First-principles data

Crystal	Space group	Case	Theory	Remark	Result	measured
InAg2PtBa8	P2/m	-	r²SCAN	-	Vzz(Ag) 0.81 ×10²¹ V/m²; electric field gradient asymmetry η at the silver nucleus 0.71; Vzz(In) 9.46 ×10²¹ V/m²; electric field gradient asymmetry η at the indium nucleus 0.72; size of the In NMR quadrupolar coupling CQ 177 MHz; highest ν_NQR(In) 28.1 MHz	-
cobalt chromite spinel	-	-	r²SCAN	-	computed energy gap 1.67 eV	band gap 2.5 eV (single crystal, 10 K, optical conductivity onset from reflectivity)
Cd3Mg2Te5	I-4m2	+2.4% uniaxial strain along [100]	r²SCAN	-	mean atomic volume 34.9 Å³ per atom	-
Sc2Zr2Fe2Si3Ge	Cm	-	LDA	doubtful: it includes the strain energy of another functional's geometry	ΔEf -0.87 eV atom⁻¹	-